First-principles data

Calculations on AgFeSe₂ (space group Pmc2₁, #26) with r2SCAN+rVV10 yield an effective hole mass m_h* along the direction of largest mass of 1.52 m0, a splitting between the top two valence bands at the VBM of 0.59 eV, a minimum interband spacing to the next-higher band over near-edge electron states of 0.00 eV and a minimum splitting between the top two valence bands near the VBM of 0.36 eV.

Calculations on YbMgGaH (space group P4/nmm) with GGA-PBE yield an average volume per atom of 17.6 Å³ per atom.

With DFT-LDA, we obtain for ErNiBi (space group F4̄3m, #216) (remark: 4f moments left out) a magnetic moment per atom of 0.00 Bohr magnetons per atom.

With r²SCAN, we obtain for BaAg2S2 (space group P-3m1) a volumetric mass density of 5.75 g cm⁻³, a formation energy with respect to competing phases of 19 meV/atom and an E_coh of 3.79 eV per atom.

With GGA-PBEsol, we obtain for rock-salt CaS (at 2 GPa) a direction-averaged lattice contribution to the thermal conductivity at 300 K of 34.77 W/(m K) and a direction-averaged lattice contribution to the thermal conductivity at 300 K with every element isotopically pure of 37.57 W/(m K).

With TPSS, we obtain for Ni₃InN (space group Pm3̄m, #221) an average volume per atom of 11.4 Å³ per atom.

With r²SCAN, we obtain for Ti3Mo2Zn (space group P-3m1) an electron-phonon resistivity at 300 K of 47.7 μΩ·cm.

With r2SCAN+rVV10, we obtain for SrF₂ (space group P6̄2m, #189) a formation energy of -4.26 eV per atom. In experiments on SrF2 (Fm-3m), the formation enthalpy is -1217 kJ/mol, or -4.204 eV/atom (298.15 K).

With PET-MAD-S 1.6 (machine-learned potential), we obtain for BaAg2TiSe4 (space group I222) (-3% biaxial strain in the (010) plane, other dimensions held) a total energy per atom referenced to zero strain of 14.05 meV/atom and an average of the two in-plane principal stresses (tension taken as positive) of -2.949 GPa.

Calculations on CdTi(BO₃)₂ (space group R3̄c, #167) with r2SCAN+rVV10 yield a volumetric mass density of 4.57 g cm⁻³ and an E_coh of 6.21 eV per atom.

Calculations on NaNO₂ (space group Imm2, #44) (+1% biaxial strain in the (010) plane, other dimensions held) with r²SCAN yield a total energy per atom referenced to zero strain of 0.142 meV/atom and an average of the two in-plane principal stresses (tension taken as positive) of 0.646 GPa.

With GGA-PBEsol, we obtain for L12 ScAl₃ (at 2.5 GPa) an electron-phonon resistivity at 300 K of 5.7 μΩ·cm.

With PET-MAD-S 1.6 (machine-learned potential), we obtain for Hf₂TiNbN₄ (space group I4̄m2, #119) a formation energy of -1.74 eV per atom.

With GW (G0W0@PBE), we obtain for zinc-blende BP (+3.38% shear strain between [110] and [001]) a computed lowest direct band-gap energy E_dir of 3.862 eV. Experimentally, BP (F-43m) has a smallest direct gap of 4.25 eV (film, photo- and electroreflectance).

With GGA-PBEsol, we obtain for BaTaTe₃ (space group P6₃/mmc, #194) (at 3 GPa) an average volume per atom of 29.1 Å³ per atom.

Calculations on TlBa2YCu2O7 (space group P4/mmm) with r²SCAN yield a volumetric mass density of 7.21 g cm⁻³, a formation energy with respect to competing phases of -4 meV/atom and an E_coh of 4.98 eV per atom.